Simulation summary

PBEsol+DMFT run on tetragonal IrCr₇ (space group No. 123) finished: computed band-gap energy = 0.00 eV
r2SCAN meta-GGA run on perovskite strontium tantalum oxynitride finished: computed band-gap energy = 1.20 eV [lab value: band gap 2.1 eV (tetragonal perovskite, powder, diffuse reflectance)]